| formula | symmetry | system | method | calculated VBM–CBM gap [eV] | measured |
|---|---|---|---|---|---|
| K2HfCl6 (potassium hexachlorohafnate(IV)) | P21/c | - | r2SCAN+rVV10 | 4.65 | - |
| Ca2Co4Ge3P | P4mm | - | r2SCAN | 0.00 | - |
| BaAg2MnS4 | I222 | - | PBEsol+DMFT | 0.00 | - |
| Sr2BiSbO6 | R-3 | cell parameters taken from Ca2BiSbO6 | B3PW91 | 3.86 | - |
| Mg2CdHgTe4 | I-4 | +3% biaxial strain parallel to (001) | PBEsol | 0.92 | - |
| Y3Te4 | Pbam | - | HSE06 | 0.00 | - |
| DySBr | Pmmn | - | r2SCAN-L | 0.28 | - |
| LiSbO2 | P21/m | - | PBEsol+D3(BJ) | 3.13 | - |
| In3GaTa4O16 | C2 | cell parameters taken from In3GaV4O16 | LDA+U | 3.86 | - |
| InBN2 | P-6m2 | - | LDA | 0.00 | - |
| Cs2BaCaZnSe4 | Cm | - | DD-r2SCANH | 3.41 | - |
| Li2In2SiS6 | Cc | - | revPBE | 2.21 | band gap = 3.61 eV |
| VAu4 | C2/m | -2.4% biaxial strain in the (001) plane | HSE06 | 0.00 | - |
| Rb2MnSbF6 | I4/mmm | - | HSE06 | 2.19 | - |
| HfZrN2O | I4mm | - | r2SCAN0 | 3.91 | - |
| C26H14Cl2N2O4 | P-1 | - | r2SCAN+rVV10 | 1.06 | - |
| Sr2Ru4Si3Ge | Amm2 | - | HISS | 0.00 | - |
| TiVMn2 | P4/mmm | - | r2SCAN | 0.00 | - |
| ordered FrI0.25Br0.75 | Cmmm | - | HSE06 | 4.66 | - |
| Sn2ZnSSe2 | P3m1 | - | M06-SX | 0.80 | - |
| PbSbO2I | Cmcm | - | HSE06 | 2.54 | PbSbO2I (alloy, I4/mmm): band gap = 2.48 eV (UV/Vis diffuse reflectance) |
| Cu2ZnSiTeS3 | P1 | - | r2SCAN+rVV10 | 1.51 | - |
| GaBN2 | P3m1 | -1% biaxial strain parallel to (0001) | LDA | 3.30 | - |
| GdNi4P2 | P42/mnm | - | r2SCAN | 0.00 | - |